AlV2Te4 (Fd-3m)
functional: r2SCAN+rVV10
EFG asymmetry (Te): 0.00

Zn3InPTe3 (R3m)
functional: DFT (r2SCAN)
density ρ: 5.41 g/cm3
decomposition energy ΔE_d (compound minus competing phases): 8 meV/atom
cohesive energy: 2.64 eV/atom

Ce3ThPu2N6 (C2/m)
functional: DFT (r2SCAN)
ΔH_f: -1.66 eV/atom

ScZr2In3 (Cmmm)
functional: DFT (r2SCAN)
electron occupation of the 5p subshell per indium atom: 2.3
centre of gravity of the occupied In 5p states with respect to the Fermi energy: -2.75 eV

Cd2P3Cl (C2/c)
functional: DFT (r2SCAN)
B/G: 1.94
longitudinal elastic wave velocity (v_l): 4.38 km s⁻¹
v_t: 2.42 km s⁻¹
average sound velocity: 2.70 km s⁻¹
Debye temperature (Θ_D): 284 K
minimum lattice contribution to the thermal conductivity: 0.64 W/(m K)

FrInBi2 (C2/c)
functional: r2SCAN+rVV10
real part ε_1 of the complex permittivity for 633 nm light: 14
absorptive part ε_2 of the complex permittivity for 633 nm light: 12

L12 NiAu3 (Pm-3m)
functional: OFR2
atomic volume: 15.5 Å³/atom

Ta2SiTe4 (P21/c)
functional: r2SCAN+rVV10
band center ε_5p − E_VBM of occupied Te states: -3.57 eV

K3Sc3NpS8 (R-3m)
functional: r2SCAN+rVV10
electron effective mass m*: 3.60 mₑ

Rb3AgPu2O9 (P-3m1)
functional: r2SCAN+U
shortest Pu–O bond length: 1.93 Å
shortest Ag–O bond length: 2.40 Å
shortest Rb–O bond length: 3.00 Å

BaCeCuTeSe2 (Cmcm)
functional: r2SCAN+rVV10
ΔH_f: -1.69 eV/atom

Sr2AgIn3Al4 (P-4m2)
functional: DFT (r2SCAN)
(ρλ)_max (worst transport axis): 103 ×10⁻¹⁶ Ω m²

CaGe3Se4 (Pm)
functional: DFT (r2SCAN)
E_hull: 72 meV/atom
cohesive energy: 3.67 eV/atom
density ρ: 4.81 g/cm3

Co4ZrTaSi4 (Cmmm), (001) plane strained biaxially by +0.8%
functional: DFT (r2SCAN)
remark: without LO-TO splitting
maximum zone-center phonon frequency (no LO-TO splitting): 534 cm^-1

FeV2Se4 (Cm)
functional: r2SCAN shifted to the HSE06 gap
calculated onset energy in excess of the band gap E_g: 0.27 eV
energy at which direct absorption first reaches 10 per micrometre: 0.94 eV
α_dir(589 nm): 31 per μm
ideal solar cell efficiency η (thickness L = 0.5 μm, direct absorption): 12.8 %

eitelite Na2Mg(CO3)2, p-type transport
functional: HSE06+SOC
remark: The holes are so heavy that they may hop rather than move in bands, which the calculation assumes
Seebeck coefficient (1e+18 cm⁻³ doping, 900 K): 882 uV/K
Seebeck coefficient (1e+19 cm⁻³ doping, 900 K): 684 uV/K
Seebeck coefficient (1e+20 cm⁻³ doping, 900 K): 486 uV/K
Seebeck coefficient (1e+21 cm⁻³ doping, 900 K): 286 uV/K

La2Zn3InAl4 (P-4m2)
functional: DFT (r2SCAN)
G: 51.3 GPa
elastic modulus (E): 125 GPa
Poisson's ratio: 0.22
density ρ: 5.57 g/cm3
bulk modulus: 74.8 GPa
elastic anisotropy index Aᵁ: 0.31

Mn17Si2C4 (P21/m)
functional: DFT (r2SCAN)
mean Bader charge on manganese atoms: 0.44 e
mean Bader charge on silicon atoms: -0.73 e
mean Bader charge on carbon atoms: -1.51 e

C4H6CoO6 (P2_1/c)
functional: r2SCAN+U+rVV10
electric field gradient V_zz at Co: 11.2 ×10²¹ V/m²
EFG asymmetry (Co): 0.33
unsigned quadrupole coupling constant (QCC) of Co: 114 MHz
highest pure quadrupole resonance frequency of cobalt: 24.1 MHz

LaInSn6 (P4/mmm), tin-119 Mössbauer spectra
functional: DFT (r2SCAN)
mean isomer shift δ with respect to CaSnO3 or SnO2: 2.63 mm/s

ZnBeTe2 (Pmn21)
functional: DFT (r2SCAN)
n (E ∥ a): 2.681
n (E ∥ b): 2.715
n_c: 2.703

Y2Pt3Al5 (Cmc2_1)
functional: DFT (r2SCAN)
G: 50.2 GPa
elastic modulus (E): 133 GPa
Poisson's ratio: 0.32
density ρ: 8.27 g/cm3
bulk modulus: 122 GPa
elastic anisotropy index Aᵁ: 0.22

C26H26Br2CuN6O2S2 (P-1)
functional: r2SCAN+rVV10
atomic volume: 10.1 Å³/atom

Y6Ir5Cu (Immm)
functional: DFT (r2SCAN)
(ρλ)_max (worst transport axis): 21.8 ×10⁻¹⁶ Ω m²

Ba2Ag2TeSF2 (P4mm)
functional: DFT (r2SCAN)
compression modulus: 51 GPa

YZr4N4 (I4/m)
functional: DFT (r2SCAN)
orbital-resolved DOS at E_F for Y 4d (eV⁻¹ per Y atom): 0.52
orbital-resolved DOS at E_F for Zr 4d (eV⁻¹ per Zr atom): 0.48
orbital-resolved DOS at E_F for N 2p (eV⁻¹ per N atom): 0.10

HfFe5 (F-43m), at 7.5 GPa
functional: hybrid DFT (HSE06)
net spin moment: 2.04 Bohr magnetons per atom

Na3SbCo2O6 (C2/m), (010) surface, 4.5 Å film
functional: DFT (r2SCAN)
remark: doubtful: the run may have ended in a false, metastable or unconverged electronic or spin state
surface IP: 3.72 eV

cubic Ba2MgWO6(110) deposited on cubic GaAs(110)
functional: r2SCAN+rVV10
work of separation per unit area: 0.698 J/m^2
shortest film–substrate distance: 1.94 Å
dipole-induced potential shift at the interface: -1.32 eV

C5H8F4N2O (C2/c), under 0.5 GPa
functional: r2SCAN+D3(BJ)
atomic volume: 8.4 Å³/atom
observed: C5H8F4N2O (C2/c) at ambient pressure: volume 9.04 Å³/atom (93 K, diffraction)

C2H10CeCl3O3 (P-1)
functional: r2SCAN+rVV10
electron occupation of the 2p subshell per carbon atom: 3.0
band center ε_2p − E_VBM of occupied C states: -6.72 eV
electron occupation of the 2p subshell per oxygen atom: 4.6
band center ε_2p − E_VBM of occupied O states: -6.21 eV
electron occupation of the 3p subshell per chlorine atom: 5.5
band center ε_3p − E_VBM of occupied Cl states: -3.62 eV

SrNb5O8 (P4/m)
functional: DFT (r2SCAN)
atomic volume: 12.6 Å³/atom